DFT results

crystal & symmetry & system & method & remark & result & lab value \\
\hline
Ca2AsI & R-3m & - & r²SCAN+rVV10 & - & formation energy per atom -1.7 eV/atom & - \\
Mg2SeS & P-4m2 & interstitial Cu & r²SCAN, against HSE06's band edges & - & EC − ED 0.41 eV; depth of the defect's deepest level from the nearer band edge 0.41 eV & - \\
Ta3VCr7Al & P3m1 & - & r²SCAN & - & Fermi-level DOS projected onto Ta 5d orbitals (per eV per Ta atom) 0.34; Fermi-level DOS projected onto V 3d orbitals (per eV per V atom) 0.56; Fermi-level DOS projected onto Cr 3d orbitals (per eV per Cr atom) 0.78; Fermi-level DOS projected onto Al 3p orbitals (per eV per Al atom) 0.12 & - \\
anatase (TiO2) & - & +1% uniaxial strain along [110] & PBEsol & without LO-TO splitting & highest-frequency Γ mode without LO–TO splitting 616 cm-1 & unstrained TiO2 (anatase, I41/amd): highest zone-centre phonon = 639 cm⁻¹ (powder, Raman) \\
Y2CuSi2 & C2/m & - & r²SCAN & - & formation energy per atom -0.8 eV/atom & - \\
La2CuZn3Al4 & P-4m2, no. 115 & - & r²SCAN & - & shear modulus of elasticity 47.6 GPa; Young's modulus of elasticity 119 GPa; negative ratio of transverse to axial strain 0.25; crystal density 5.46 g/cc; bulk modulus B 80.8 GPa; AU 0.18 & - \\
Sr2ZrGeO6 & Fm-3m & - & r²SCAN & - & 2p-projected electron count per O site in the occupied bands 5.1; O 2p-band center vs. VBM (occupied states) -2.16 eV & - \\
SrCa(CO3)2 & Pmc21, no. 26 & vacant oxygen site, site 2b at 0.5 0.15 0.88 & r²SCAN with HSE06 band edges & - & transition level ε(2+/+) measured from the VBM 2.08 eV; transition level ε(2+/+) measured down from the CBM 4.71 eV; transition level ε(+/0) measured from the VBM 2.68 eV; transition level ε(+/0) measured down from the CBM 4.11 eV; transition level ε(0/−) measured from the VBM 5.75 eV; transition level ε(0/−) measured down from the CBM 1.03 eV & - \\